Calculated properties

triclinic FeSn₂Y in P1̄ by DFT-r2SCAN -> B0 64 GPa
orthorhombic CuS₃TlZr in Cmcm by DFT-r2SCAN -> r.m.s. amplitude of vibration of zirconium parallel to the a axis at 298 K 0.084 Å, Zr rms displacement from equilibrium along b, ⟨u_b²⟩^(1/2), at 298 K 0.109 Å, rms displacement of Zr along c at 298 K 0.092 Å, r.m.s. amplitude of vibration of sulfur parallel to the a axis at 298 K 0.092 Å, S rms displacement from equilibrium along b, ⟨u_b²⟩^(1/2), at 298 K 0.103 Å, rms displacement of S along c at 298 K 0.092 Å
UOs3B2 in P6/mmm by DFT-r2SCAN -> L* value 78, a* value -1, b* 4, C* value in CIELAB color space 4
CuBe2GaSe4 in I-42m by DFT-r2SCAN -> average phonon frequency of the Cu atoms 133 1/cm, average phonon frequency of the Be atoms 437 1/cm, average phonon frequency of the Ga atoms 184 1/cm, average phonon frequency of the Se atoms 169 1/cm
ZrTiN2 in R-3m by DFT-r2SCAN -> ε2^inter(0.5 eV) 54, ε2^inter(0.75 eV) 13, ε2^inter(1 eV) 6.0, ε2^inter(1.25 eV) 4.1, ε2^inter(1.5 eV) 3.3, ε2^inter(2 eV) 2.1
orthorhombic GaScSeTe₂ in Cmc2₁ by r2SCAN+rVV10 -> enthalpy of formation -1.1 eV per atom
hcp nickel in P6₃/mmc by DFT-r2SCAN -> site-projected magnetic moment of Ni 0.79 Bohr magnetons; vs measured: Ni (Fm-3m): ordered moment 0.6 μB (for Ni, reduced to saturation at 0 K)
hexagonal Cu₄Si₂Zr₃ in P6̄2m, lattice parameters set to Zr₃Cu₄Ge₂ values by optB88-vdW -> N(E) within ~0.2 eV of EF 0.413 states/eV per atom
tetragonal potassium tetrahydroborate by DFT-r2SCAN -> electric field gradient asymmetry η at the hydrogen nucleus 0.00, magnitude of the H quadrupole coupling constant 0.124 MHz, highest ν_NQR(H) 0.093 MHz
NH4PO2F2 in Pnma by r2SCAN + SOC -> spin-orbit-induced spin splitting in the valence band 0.00 meV, spin-splitting parameter α of the valence band 0.00 eV Å, conduction band spin-splitting energy 0.00 meV, spin-splitting coefficient αCB 0.00 eV Å
Ta2S3 in P6322 by DFT-r2SCAN -> B/G 1.43, P-wave velocity VP 5.18 km/s, shear sound velocity 3.11 km/s, mean sound velocity vm 3.44 km/s, Debye characteristic temperature 390 K, glass limit of κ_lat 0.92 W m⁻¹ K⁻¹
orthorhombic Ag₃GaLa₂ in Imm2 by DFT-r2SCAN -> reflectivity at 450 nm 47 %, reflectivity at 550 nm 56 %, reflectivity at 633 nm 57 %, reflectivity at 650 nm 58 %